Simulation summary

| crystal | symmetry | case | method | remark | result | measured |
|---|---|---|---|---|---|---|
| Ti2SeBr4 | C2/m | - | r²SCAN+U+rVV10 | - | formation enthalpy -1.29 eV/atom | - |
| BaSrCuO3 | Imm2 | - | r2SCAN | - | largest site-resolved magnetic moment 0.43 μB; spontaneous magnetization 0.00 T | - |
| MgGe2Br6 | P-3m1 | Ga substituting for Ge, 1 in 8 | RPBE | doubtful: the moment doesn't fit the electron count, so bands are partly filled on this k-mesh | calculated widest band gap in the vicinity of the Fermi level 1.232 eV; calculated energy separation between the highest filled and lowest empty states 0.000 eV | - |
| Na2S2O6 | P21/c | - | PBE | - | formation enthalpy -1.56 eV/atom | Na2S2O6 (phase not stated): formation enthalpy -398.81 kcal/mol |
| Cu2Zn3F12 | R-3 | - | r2SCAN | - | largest site-resolved magnetic moment 1.16 μB; spontaneous magnetization 0.00 T; magnetic energy difference ΔE = E_other − E_FM (lowest-energy other order) -8 meV per magnetic atom | - |
| MgOsF6 | R-3 | - | r2SCAN | - | net magnetic moment μ 0.25 Bohr magnetons per atom | - |
| MnNiAs | P6_3mc | - | PBE | - | net magnetic moment μ 1.33 Bohr magnetons per atom | - |
| Li2CaGeO4 | I-42m | biaxial ε_∥ = +3%, (001) plane | PBEsol | - | incompressibility 81 GPa | - |
| PbS | Cmcm | - | r2SCAN | - | formation enthalpy -0.64 eV/atom | PbS (Fm-3m): formation enthalpy -100 kJ/mol (298 K) |
| rock-salt CsH | Fm-3m | - | the study of doping limits (r²SCAN, against HSE06's band edges) | - | E_F − E_V at the p-type doping limit 1.97 eV; upper limit of the Fermi level under n-type doping, measured down from the CBM -0.25 eV | - |
| Cu2ZnGa | Pnma | - | a learned potential, quasi-harmonic to first order, on a structure that the potential relaxed and DFT didn't | - | α_L (directional avg., 300 K, ML potential) 19.6 10⁻⁶/K; MLIP-predicted mode-averaged Gruneisen parameter at T = 300 K 2.19; thermal pressure coefficient at 300 K from a machine-learning potential 6.65 MPa/K; linear thermal expansion coefficient along the a axis at 300 K from a machine-learning potential 20.5 10⁻⁶/K; α_b (300 K, MLIP) 16.6 10⁻⁶/K | - |
| Cs3NiO2(O2)2 | P-1 | element: O | r²SCAN+U | - | O EFG V_zz -24.96 10²¹ V/m²; η_Q(O) 0.83; C_Q(¹⁷O) 15.45 MHz; highest ¹⁷O NQR frequency 4.21 MHz | - |
| L11 AgSbTe2 | - | - | r2SCAN | - | calculated density 7.09 g/cm3; formation energy ΔE_cp relative to the most competing phases 17 meV/atom; cohesive energy of the solid 2.59 eV/atom; total DOS at the Fermi energy 0.222 per eV per atom | AgSbTe2 (Fm-3m): density 7.12 g/cm³ (composition may be Ag19Sb29Te52) |
| α-KHF2 | - | - | AFQMC on cohesion (with the RPA's size correction) | - | cohesive energy from auxiliary-field quantum Monte Carlo 3.66 eV/atom; correlation fraction of the cohesive energy (E_coh^corr/E_coh) 30 % | - |
| Cr2VSbO8 | Imm2 | - | PBE | - | formation enthalpy -1.87 eV/atom | - |
| Bi3Sb2Te4I | R3m | - | r²SCAN+D4 | - | calculated density 7.03 g/cm3 | - |
| NbC | P-6m2 | - | r2SCAN | - | wavenumber of the lowest-lying optical phonon at the Brillouin zone centre (negative if imaginary) 461.0 1/cm | - |
| Li3Hg | I4/mmm | - | r2SCAN | - | calculated density 5.31 g/cm3; formation energy ΔE_cp relative to the most competing phases 5 meV/atom; cohesive energy of the solid 1.58 eV/atom; total DOS at the Fermi energy 0.26 per eV per atom | - |
| LuNi2IrB2 | Cmmm | - | r2SCAN | - | net magnetic moment μ 0.00 Bohr magnetons per atom | - |
| KSrSb | P-62m | - | r2SCAN | - | net magnetic moment μ 0.00 Bohr magnetons per atom | - |
| B20 PdGa | - | - | PET-OMAD-S (machine-learned potential) | - | V/N 14.5 Å3/atom | volume 14.68 Å³/atom (295 K, diffraction) |
| K2CuF5 | P4/mmm | - | r2SCAN | - | calculated density 3.01 g/cm3; formation energy ΔE_cp relative to the most competing phases -22 meV/atom; cohesive energy of the solid 3.69 eV/atom | - |
| YPS4 | I-4 | - | PBEsol | - | formation enthalpy -0.93 eV/atom | - |
| CaZrF6 | P4_2/m | - | r2SCAN | - | low-frequency dielectric constant 17.0 | - |